Within r2SCAN, the h-Fe7C3(0001) surface (outermost layer 4 Fe, subsurface 3 Fe and, on the other side, outermost layer 3 C, subsurface 3 Fe) is found to have an average surface energy of 2.16 J/m2 and an average isotropic surface stress (positive = tensile) of -1.1 N/m. a film of F-43m CdSe(110) on R-3m KPrTe2(10-11) was studied in r2SCAN+rVV10, where its interfacial work of separation equals 0.35 J/m2, its minimum distance across the interface d_min equals 2.83 Å and its interface dipole equals 1.01 eV. Pb on Bi's site in Bi6MgO8(SO4)2 [C2] (site 4c at 0.15 0.51 0.65) was studied in HSE06, where its (−/+) level relative to the valence band maximum equals 0.85 eV and its (−/+) level's depth below the conduction band minimum equals 3.45 eV. α-strontium germanate was studied in BSE on r2SCAN, where its linear dichroism at the O 1s absorption edge equals 4.95 Mb and its energy of the first O K-edge peak below the conduction band minimum (BSE) equals 1.8 eV. KRhRuCl6 [P312, No. 149] was studied in r2SCAN+rVV10, where its energy offset between the first and second valence bands equals 0.00 eV. La2TiIr3P4 [P-4m2, No. 115] was studied in r2SCAN, where its (ρλ)_max (worst transport axis) equals 363 ×10⁻¹⁶ Ω m². Within r2SCAN, GaBN2 [I-42d, No. 122] is found to have a ΔE_f of -0.78 eV/atom. ZrSiSe4 [P63/mmc, No. 194] was studied in r2SCAN+rVV10, where its net spin moment equals 0.00 Bohr magnetons per atom. K2CdSbH [P21/m, No. 11] was studied in r2SCAN+rVV10 shifted to the HSE06 gap, where its refractive index n (λ → ∞) equals 2.57, its optical dielectric constant equals 6.60, its refractive index at 589 nm equals 3.08, its zero-frequency electronic birefringence Δn(0) equals 0.413, its optical birefringence at 589 nm equals 0.826 and its photon energy at which the direct absorption coefficient reaches 1 μm⁻¹ equals 1.75 eV. C10H8CuN2O6V2 [P-1, No. 2] was studied in r2SCAN+rVV10 shifted to the HSE06 gap, where its index of refraction at 36° to the b-axis for a wavelength of 589 nm equals 1.76, its n (λ = 589 nm, E at 32° to c) equals 2.00 and its index of refraction at 45° to the a-axis for a wavelength of 589 nm equals 2.14. Within r2SCAN, YPd4Zn2Al [R-3m] is found to have a CIELAB lightness L* of 81, an a* of 3, a CIELAB b* of 18 and a C*_ab of 19. Ca2MgBr6 [C2/m, No. 12] was studied in r2SCAN+rVV10, where its E_above_hull equals 16 meV atom⁻¹, its cohesive energy equals 3.77 eV/atom and its mass density equals 3.54 g/cc. LiVRuGe [F-43m, No. 216] was studied in r2SCAN, where its bulk modulus B_0 equals 178 GPa. Cs5BrCl4 [I4/m] was studied in HSE06, where its theoretical smallest direct gap equals 5.77 eV and its theoretical band gap in the presence of spin-orbit coupling equals 5.69 eV. Experimentally, Bi2HgS4 (C2/m) has a band gap of 1.41 eV (powder, diffuse reflectance). Within HSE06, grumiplucite (Bi2HgS4) is found to have a theoretical smallest direct gap of 1.70 eV and a theoretical band gap in the presence of spin-orbit coupling of 1.34 eV. Tl2BaCeF8 [Pmmm, No. 47] was studied in r2SCAN, where its Tl 6s PDOS per atom integrated over occupied states equals 1.9, its Tl 6s-band center vs. VBM (occupied states) equals -1.85 eV, its Tl 6p PDOS per atom integrated over occupied states equals 0.4, its Tl 6p-band center vs. VBM (occupied states) equals -3.05 eV, its Ba 5p PDOS per atom integrated over occupied states equals 5.9 and its Ba 5p-band center vs. VBM (occupied states) equals -9.79 eV. Sr3LuBi3 [R3c, No. 161] was studied in r2SCAN+rVV10, where its mass density equals 7.37 g/cc, its formation energy ΔE_cp relative to the most competing phases equals -24 meV atom⁻¹ and its cohesive energy equals 3.66 eV/atom. MgMnPt4Au2N2 [I4/mmm, No. 139] was studied in PET-OMat-S (machine-learned potential) (remark: not the ground state), where its volume equals 14.5 Å^3/atom. Ca3Rh2Au [P4/mmm, No. 123] was studied in r2SCAN, where its ΔE_f equals -0.47 eV/atom. Within r2SCAN, Ta3MnB7 [Cmcm, No. 63] is found to have a volume of 9.0 Å^3/atom. Within r2SCAN, Ag7Hf6F31 [R-3, No. 148] is found to have an Ag 4d PDOS per atom integrated over occupied states of 10, an Ag 4d-band center vs. VBM (occupied states) of -0.55 eV, a Hf 5d PDOS per atom integrated over occupied states of 1.4, a Hf 5d-band center vs. VBM (occupied states) of -5.85 eV, a F 2p PDOS per atom integrated over occupied states of 5.6 and a F 2p-band center vs. VBM (occupied states) of -4.45 eV. the Cu2CdSiTeS3(11-1) surface [Cm, No. 8] (outermost layer half a layer of Cd, subsurface S, from the bulk band edges) was studied in HSE06, where its conduction band minimum below the vacuum level equals 3.88 eV. Within r2SCAN, from the optical spectrum, MgGa5O8 [F-43m, No. 216] is found to have a Drude plasma energy ħω_p of 2.84 eV. Within r2SCAN, Sc4NiRu2 [R-3m, No. 166] is found to have an imaginary part of the dielectric constant due to interband transitions at 0.5 eV of 76, an imaginary part of the dielectric constant due to interband transitions at 0.75 eV of 65, an imaginary part of the dielectric constant due to interband transitions at 1 eV of 50, an imaginary part of the dielectric constant due to interband transitions at 1.25 eV of 31, an imaginary part of the dielectric constant due to interband transitions at 1.5 eV of 23 and an imaginary part of the dielectric constant due to interband transitions at 2 eV of 15.